With DFT (PBEsol), we obtain for the (0001) surface plane of alpha-Sc (12.7 Å slab) a surface energy of 1.40 J/m².

With DFT (r2SCAN), we obtain for tetragonal ReSiO4 (space group I4_1md) a decomposition energy (negative if stable) of 260 meV per atom.

Calculations on orthorhombic Eu2Pd5AuH (space group Pmmm) with the Hubbard-I limit (on PBEsol, with multiplets scaled to measurement) yield a f-ion oxidation state (Hubbard-I) of 3 and an energy cost of promoting an electron from the occupied bands into the f states within Hubbard-I of 0.4 eV.

Calculations on tetragonal CsLiHgS2 (space group I-4m2) with r2SCAN+rVV10 yield a total magnetic moment per atom of 0.00 μB/atom.

Calculations on BaCaRe2N4 (space group P4/mmm) with DFT (r2SCAN) yield a calculated E_gap of 0.00 eV.

With DFT (PBEsol), we obtain for cubic AcB6 (space group Pm-3m) a calculated density of 6.65 g cm⁻³ and a DOS(EF) of 0.10 per eV per atom.

With DFT (r2SCAN), we obtain for CaBe4O5 (space group Cmc21) a calculated E_gap of 5.81 eV.

Calculations on half-Heusler HfPtGe with DFT (PBE) yield a lowest ω_opt(Γ) (< 0 if imaginary) of 164.4 cm^-1 and a linear birefringence (e-ray index minus o-ray index) of 0.000.

With r2SCAN+rVV10, we obtain for FeCrReO6 (space group P-421m) a maximum local magnetic moment of 3.71 Bohr magnetons, a magnetic polarization J of 0.00 T and a min(E_non-FM) − EFM of -133 meV per magnetic atom.

With DFT (r2SCAN), we obtain for MgRu2O6 (space group P312) a calculated density of 5.88 g cm⁻³, a cohesive energy per atom of 4.95 eV atom⁻¹ and a DOS(EF) of 0.082 per eV per atom.

Calculations on Ta2WN3 (space group P-6) with DFT (PBEsol) yield a compression modulus of 335 GPa.

Calculations on TlThSe (space group P4/nmm) with DFT (r2SCAN) yield an enthalpy of formation of -1.14 eV atom⁻¹.

Calculations on cubic TiNiGe (space group F-43m) (in the unit cell of TiPtGe) with DFT-LDA yield a total magnetic moment per atom of 0.00 μB/atom.

With DFT (r2SCAN), we obtain for ullmannite-type PdSbSe a net transport spin polarization along the majority-spin direction of 0.0 %.

Calculations on Ra2BaI3F3 (space group P4/nmm) with DFT (r2SCAN) yield a calculated density of 6.17 g cm⁻³, a decomposition energy (negative if stable) of 2 meV per atom and a cohesive energy per atom of 4.42 eV atom⁻¹.

Calculations on orthorhombic VCr2B2C (space group Cmmm) with DFT (r2SCAN) yield a compression modulus of 275 GPa.

With hybrid DFT (HSE06), we obtain for tetragonal Na4CO4 (space group I-42m) a V/N of 11.6 A^3/atom.

With vdW-DF-cx, we obtain for monoclinic KClO3 (space group P21/m) a total magnetic moment per atom of 0.00 μB/atom.

With optB86b-vdW, we obtain for Ti2CuAg (space group Pmma) a calculated density of 7.08 g cm⁻³, a decomposition energy (negative if stable) of 63 meV per atom and a DOS(EF) of 0.42 per eV per atom.

Calculations on monoclinic Ga3PTe3 (space group Pc) with r2SCAN+rVV10 yield a V/N of 27.2 A^3/atom.

With DFT (r2SCAN), we obtain for rhombohedral V2Zn4O (space group R-3m) an enthalpy of formation of -0.63 eV atom⁻¹.

With r2SCAN+rVV10, we obtain for triclinic SbOF3 (space group P-1) a calculated density of 4.96 g cm⁻³, a decomposition energy (negative if stable) of 10 meV per atom and a cohesive energy per atom of 3.82 eV atom⁻¹.

With the RPA on the volume (on PBEsol's orbitals), we obtain for Li3InO3 (space group P-31c) a RPA equilibrium volume of 10.07 A^3/atom. As measured, Li3InO3 (P-3c1) has a volume of 9.91 Å³/atom (diffraction).

With hybrid DFT (HSE06), we obtain for Rb2PdSe3S3 (space group Pm) a calculated smallest valence-to-conduction band separation at the same k-point of 1.88 eV.